Cr<sub>2</sub>Ni<sub>5</sub>Pt (I4/mmm, no. 139) was studied in v2-sregTM, where its calculated band gap equals 0.00 eV.
Within r2SCAN+rVV10, BaCa(O<sub>2</sub>)<sub>2</sub> (C2/m, no. 12) is found to have an energy of formation of -2.11 eV per atom.
Np 4f in K<sub>3</sub>NpO<sub>2</sub>F<sub>5</sub> (I4<sub>1</sub>/a, no. 88) (reference: NpN without moments, in space group 225) was studied in r2SCAN meta-GGA, where its initial state part of the shift equals 0.42 eV.
Within r2SCAN shifted to the HSE06 gap, Ca3MgO4 (P4/mmm) is found to have an onset of direct absorption at 1 per μm of 5.87 eV, a calculated onset above band gap of 0.35 eV, an onset of direct absorption at 10 per μm of 6.08 eV, a direct absorption at 589 nm of 0.00 per μm and an efficiency of an ideal solar cell 0.5 μm thick by direct absorption of 0.0 %.
The (20-21) surface plane of LaCo<sub>6</sub>Si<sub>4</sub> (P-6m2, no. 187) (top layer CoSi, then Co) was studied in r2SCAN meta-GGA, where its work function equals 4.01 eV.
Within r2SCAN+rVV10 shifted to the HSE06 gap, C<sub>15</sub>H<sub>11</sub>Br<sub>2</sub>MnN<sub>3</sub> (C2/c, no. 15) is found to have a refractive index at 589 nm (at 56° from c) of 1.62, a refractive index at 589 nm (along b) of 2.02 and a refractive index at 589 nm (at 18° from a) of 2.06.
In the lab, CaAl2O4 (P21/c) shows a volume of 12.76 Å³/atom (diffraction). monocalcium aluminate (CaAl<sub>2</sub>O<sub>4</sub>) (P2<sub>1</sub>, no. 4) was studied in r2SCAN meta-GGA, where its volume equals 12.8 Å³ per atom.
Within r2SCAN meta-GGA, Fe2AlGe (P4/mmm) is found to have a unscreened plasma energy of free electrons of 4.40 eV, a least unscreened plasma energy over polarisations of 4.28 eV, a lowest plasmon of 20.30 eV, a plasmonic quality −ε1/ε2 at 633 nm of 0.02, a sunlight absorbed by an opaque piece of 48 % and a daylight through a 10 nm film of 32 %.
LaMg<sub>3</sub>Al<sub>2</sub> (Immm, no. 71) was studied in r2SCAN meta-GGA, where its volume equals 24.4 Å³ per atom.
BaNiGa (C2/m, no. 12) was studied in r2SCAN+rVV10, where its electrons per atom (filled shells, Ba 5p) equals 5.9, its band centre from the Fermi level (filled shells, Ba 5p) equals -13.98 eV, its electrons per atom (filled shells, Ni 3d) equals 9.0, its band centre from the Fermi level (filled shells, Ni 3d) equals -1.72 eV, its electrons per atom (filled shells, Ga 4s) equals 1.4 and its band centre from the Fermi level (filled shells, Ga 4s) equals -6.27 eV.
Within r2SCAN meta-GGA, RuMo<sub>5</sub>Cu<sub>2</sub> (P-6m2, no. 187) (remark: doubtful: it includes the strain energy of another functional's geometry) is found to have an energy of formation of 0.44 eV per atom.
S<sub>O</sub> in m-hafnia was studied in HSE06 hybrid DFT (remark: shallow levels aren't counted), where its lowest stable charge equals -1 e.